Simulation summary

Task: estimate the r²SCAN result for MgCo4Sn6 (space group I-42m).
Answer: incompressibility 111 GPa

Task: estimate the r2SCAN+rVV10 result for LiIn(IO3)4 (space group P-1).
Answer: C24 -12.7 GPa, C25 8.4 GPa, C26 -2.9 GPa, C34 -13.9 GPa, C35 -1.3 GPa and C36 5.4 GPa

Task: estimate the r²SCAN result for TiNi2Si2 (space group P4/nmm).
Answer: enthalpy of formation -0.65 eV per atom

Experimentally, LaTe (Fm-3m) has a volume of 33.32 Å³/atom (diffraction).
Task: estimate the r2SCAN+rVV10 result for LaTe (space group P6_3/mmc).
Answer: V/N 34.5 Å³/atom

As measured, HfO2 (phase not stated) has a formation enthalpy of -1113.7 kJ/mol.
Q: What does r²SCAN give for HfO2 (space group P42/nmc)?
A: The enthalpy of formation is -3.75 eV per atom.

Task: estimate the r²SCAN result for Mn2HfSe4 (space group P4_122).
Answer: hole effective density of states (Nv) at 300 K 1.2e+19 cm⁻³, splitting between the top valence band and the next same-spin band 0.00 eV and absolute energy difference between the majority- and minority-spin VBMs 0.25 eV

Q: What does r²SCAN give for BaCe(PO4)2 (space group C2/c)?
A: The first-neighbor distance r(P–O) is 1.54 Å, the first-neighbor distance r(Ce–O) is 2.31 Å and the first-neighbor distance r(Ba–O) is 2.77 Å.

Q: What does HSE06+D3 give for CsSmZnTe3 (space group Cmcm) (remark: 4f moments left out)?
A: The total magnetic moment per atom is 0.00 μB/atom.

Task: estimate the r²SCAN result for GaZr4N2S (space group P-6m2).
Answer: average volume of gallium atoms by Bader partitioning 24.4 Å³, average volume of zirconium atoms by Bader partitioning 13.5 Å³, average volume of nitrogen atoms by Bader partitioning 12.7 Å³ and average volume of sulfur atoms by Bader partitioning 20.4 Å³

Q: What does r2SCAN+rVV10 give for CsAcSnSe3 (space group P2_1/m)?
A: The enthalpy of formation is -1.52 eV per atom.

Task: estimate the r2SCAN with spin–orbit coupling result for LaFeNiSi2 (space group I-4m2).
Answer: Ni orbital moment for magnetization along [1 −1 0] 0.003 Bohr magnetons and Ni orbital moment for magnetization along [110] 0.003 Bohr magnetons

Q: What does r²SCAN give for NiIrSn (space group P6_3/mmc)?
A: The total magnetic moment per atom is 0.00 μB/atom.

Task: estimate the r2SCAN+U result for V_F^{0} in La2NiO3F2 (space group Cccm) (F-rich limit).
Answer: net magnetic moment change Δμ 1 Bohr magnetons

Task: estimate the PBEsol result for CsCO3 (space group R-3c).
Answer: enthalpy of formation -1.44 eV per atom

Q: What does r2SCAN+U+rVV10 give for UTiCl6 (space group C2/m)?
A: The E_exfol is 13.1 meV Å⁻², the E_exfoliation is 64 meV atom⁻¹, the ionisation energy I of the free-standing layer is 5.69 eV and the depth of the monolayer conduction band minimum below the vacuum level is 5.21 eV.

Q: What does r2SCAN with spin–orbit coupling give for holes in Tl2HgSiSe4 (space group I-42m) (remark: The undoped crystal's own electrons and holes change the coefficient by 10 μV/K or more up to 10¹⁸ per cm³ at 900 K, and the second set's often at heavier doping and lower temperature too. Those values hang on the gap, and on giving electrons and holes the same relaxation time. r2SCAN usually makes a gap too narrow. HSE06 gives these bands a gap of 1.10 eV)?
A: The peak τ-scaled power factor σS²/τ at 300 K is 5.5 ×10¹⁰ W/(m K² s), the peak τ-scaled power factor σS²/τ at 600 K is 12 ×10¹⁰ W/(m K² s) and the peak τ-scaled power factor σS²/τ at 900 K is 20 ×10¹⁰ W/(m K² s).